Computed values

Calculations on Ca2Pd5Sb2 (P4/mmm) with r²SCAN yield a L* of 79, an a* coordinate in CIELAB color space of -3, a b* of 5 and a CIELAB chroma C* of 6.

Calculations on Si2CSn (Fmm2) (+3.6% (001) biaxial strain, out-of-plane dimension fixed) with PET-MAD-S 1.6 (machine-learned potential) yield an E_strained − E_unstrained of 33.46 meV atom⁻¹ and an average of the two in-plane principal stresses (tension taken as positive) of 7.492 GPa.

With r²SCAN, we obtain for LaPt2GaAl (I-4m2) a volume-normalized absorption cross section of a small nanosphere in water (400–700 nm) of 24 μm²/μm³ and a volume-normalized absorption cross section of a small nanosphere in water (700–1350 nm) of 4.8 μm²/μm³.

With r2SCAN+rVV10, we obtain for C5H6N4O (P21) a hull distance of 293 meV atom⁻¹, a cohesive energy of the solid of 4.73 eV per atom and a ρ of 1.66 g/cc.

With HSE06, we obtain for MgTa2O6 (magnesium tantalate) (Pbcn) a heat of formation of -2.97 eV per atom.

Calculations on Ba2(NO3)(OH)3 (P-62m) with r²SCAN (remark: signs depend on the cell's orientation) yield a second harmonic generation (SHG) coefficient d11 of 0.16 pm/V.

With r²SCAN, we obtain for Sr2Zn5Ge3 (Cmm2) a lattice constant a of 6.055 Å, a b-axis length of 6.061 Å and a c-axis lattice parameter of 10.87 Å.

Calculations on ScGe2 (Cmcm) (+3.38% shear strain between [100] and [001]) with r²SCAN yield a mean NN distance of 2.648 Å, a shortest Sc–neighbor distance in the first coordination shell of 2.754 Å and a longest Sc bond length in the first coordination shell of 3.074 Å.

With r2SCAN+rVV10, we obtain for CsEuAsS3 (P21/c) a μ_0M of 0.49 T.

Calculations on Co7Pd4Ni3 (P3m1) with SOGGA11 yield an average DOS within approximately ±0.4 eV of the Fermi level of 1.254 states/eV per atom, a spin polarisation near the Fermi level of -53.26 % and a maximum local spin moment of 1.787 μ_B.

Calculations on Mg17AgAl11 (Cm) with r²SCAN yield a Drude plasma frequency of 4.02 eV, a Fermi velocity v_F (rms) of 6.23 ×10⁵ m/s, a ρλ of 20.5 ×10⁻¹⁶ Ω m², a lowest plasma frequency ω_p of 3.96 eV, a largest principal plasma frequency of 4.12 eV and a figure of merit ρλ along the optimal transport axis of 19.6 ×10⁻¹⁶ Ω m².

With r²SCAN, we obtain for V3W5 (P4/mmm) a calculated E_gap of 0.00 eV.

With r²SCAN, we obtain for amorphous cobalt-zirconium-boron (73 at.% Co, 5 at.% Zr and 22 at.% B) (remark: a learned potential made the glass) a specific heat capacity in the harmonic approximation at 500 K of 0.469 J/g·K and a specific heat capacity in the harmonic approximation at 600 K of 0.478 J/g·K.

With r²SCAN, we obtain for Rh3PtGe4 (Pm) a real dielectric function ε_1(633 nm) of 14 and an imaginary part of the dielectric constant at a wavelength of 633 nm of 21.

Calculations on S substituting for Cl in LiAg3Cl4 (I-42m) (12.5% S) with PBEsol yield a lattice constant a of 5.624 Å, a c-axis lattice parameter of 11.52 Å, an average nearest-neighbor distance at the 4-coordinate dopant site of 2.364 Å and a relative change in volume per atom of -5.380 %.

Calculations on CaV(CO3)2 (R-3) with r2SCAN+U yield a μ_0M of 0.32 T.

Calculations on gamma-Ba4Ta2O9 (P63/m) with r²SCAN yield an average linear CTE at 200 K of 4.7 ×10⁻⁶ K⁻¹, an average linear CTE at 300 K of 5.6 ×10⁻⁶ K⁻¹, an average linear CTE at 400 K of 6.0 ×10⁻⁶ K⁻¹, an average linear CTE at 500 K of 6.3 ×10⁻⁶ K⁻¹, an average linear CTE at 700 K of 6.5 ×10⁻⁶ K⁻¹ and an average linear CTE at 1000 K of 6.7 ×10⁻⁶ K⁻¹.

Calculations on RbLaO2(0001) on top of hexagonal MoTe2(0001) with r2SCAN+rVV10 yield a work of interfacial separation of 0.313 J m⁻², a shortest film–substrate distance of 3.88 Å and an interface dipole Δ of -2.83 eV.

With r²SCAN, we obtain for Ta3C2 (R-3m) a Drude plasma frequency in the a direction of 4.6 eV and a plasma energy along the c axis of 6.6 eV.

With r²SCAN, we obtain for CoNi8Sn2S2 (I-4m2) a shear modulus of elasticity of 53 GPa.

Calculations on SrZn (Pm-3m) with r²SCAN yield a V/N of 29.3 Å³ per atom.

With WC, we obtain for Ti2CrFe (Fm-3m) a magnetic moment of 0.40 μB/atom.

With r2SCAN and r2SCAN+rVV10, we obtain for PtS2 (platinum disulfide) (P63mc) an electronic part of the relative permittivity (ε_el) of 12.5, an ionic dielectric constant of 0.99, a refraction index of 3.53, a n_max − n_min of 1.124, an optical reflectivity at photon energies below E_g of 0.312 and a clamped-ion polarisability of 11.0 Å³ per formula unit.

With r²SCAN, we obtain for SrIr2O5 (Pm) (remark: the magnetic order is undecided) a magnetic moment of 0.05 μB/atom.

With r2SCAN with HSE06 band edges, we obtain for the Va_Mg defect in zincblende magnesium sulfide a no. of unpaired electrons for defect charge -1 of 1 and a no. of unpaired electrons for defect charge -2 of 0.00.

Calculations on NiNb2N4 (P1) with r²SCAN yield a maximum magnetic moment on an individual atom of 1.38 μ_B, a μ_0M of 0.00 T and an E(lowest non-FM order) − E(FM) of -165 meV per magnetic atom.

With r²SCAN, we obtain for LaRu2PN (Cmcm) a real dielectric function ε_1(633 nm) of -2.0 and an imaginary part of the dielectric constant at a wavelength of 633 nm of 22.

With r²SCAN, we obtain for a (015) slab of Li2Ba2CdTe2SeF2 (Imm2) (remark: may be polar) a specific surface energy of 0.45 J m⁻².

With r²SCAN, we obtain for monoclinic germanium dioxide (P21/c) a V/N of 9.2 Å³ per atom. Experiment gives GeO2 (P42/mnm) a volume of 9.20 Å³/atom (diffraction).

With r²SCAN, we obtain for K2MgPuO6 (Fm-3m) a minimum plutonium–oxygen bond distance d_min of 1.96 Å, a minimum magnesium–oxygen bond distance d_min of 2.11 Å and a minimum potassium–oxygen bond distance d_min of 2.88 Å.

Calculations on V6Mo3MnCr2 (Cmmm) with vdW-DF2 yield an average DOS within approximately ±0.4 eV of the Fermi level of 0.891 states/eV per atom and a formation energy referenced to the P4/mmm phases of V2MoCr and V2MoMn of -5.074 meV atom⁻¹.

Calculations on Si2CGe (Pmn21) (-1.2% strain applied along the [010] axis) with HSE06 yield a calculated E_gap of 0.00 eV.